Simulation summary

DFT (PBE) run on B2 Be1 O4 in Cc, no spin finished: density = 3.32 g/cm³, cohesive energy = 6.43 eV/atom
DFT (PBEsol) run on chalcopyrite CuAlS2 finished: lattice constant a = 5.258 Å, lattice constant c = 10.46 Å, density = 3.552 g/cm³, mean distance to the nearest neighbour = 2.269 Å, mean distance from Cu to its 4 nearest neighbours = 2.279 Å; vs measured: a = 5.323, c = 10.44 Å (chalcopyrite, 298 K), density 3.47 g/cm³ (chalcopyrite)
r2SCAN meta-GGA run on Cu1 La1 in Cmcm finished: volume = 24.8 Å³/atom
r2SCAN meta-GGA run on Rh1 Te2 Tl1 in R-3m, no spin finished: shear modulus = 20 GPa, Young's modulus = 52 GPa
DFT (PBEsol) run on In1 N4 Sc1 Y2 in P2/m, -1% biaxial strain in the (010) plane (remark: doubtful) finished: static permittivity = 59.4
DD-RSH-CAM with spin-orbit coupling run on Cd2 P2 Ra1 in I4/mmm finished: theoretical excess of the least direct gap over the band gap by DD-RSH-CAM = 0.20 eV
PET-OMAD-S (machine-learned potential) run on Te1 Zn1, at 1.5 GPa finished: bulk modulus = 55 GPa; vs measured: Te1 Zn1 (F-43m) at ambient pressure: bulk modulus 50.9 GPa
HSE06@PBE run on antifluorite K2S, at 8 GPa finished: theoretical smallest direct gap = 4.460 eV
r2SCAN's bands fitted to HSE06's (with spin-orbit coupling) run on rhombohedral BaTiO3, temperature: 300, bands: hse06, carriers: holes, doping: 19 finished: band gap of the bands used, in HSE06 with spin-orbit coupling = 4.09 eV
DFT (PBE) run on Ge1 Si1 in P-6m2 finished: mean electron mass = 0.40 m_e
r2SCAN+U+rVV10 run on tavorite-type Fe(SO4)(OH) finished: volume = 10.8 Å³/atom
r2SCAN+U run on Co1 O3 Sr1 in Cmcm finished: largest atomic moment = 2.93 μB, magnetisation = 0.00 T, lead of parallel spins over the best other order = -191.6 meV per magnetic atom; vs measured: Co1 O3 Sr1 (cubic perovskite, Pm-3m): ordered moment 2.5 μB (single crystal, for Co, high-pressure synthesis), saturation moment per atom 0.5 μB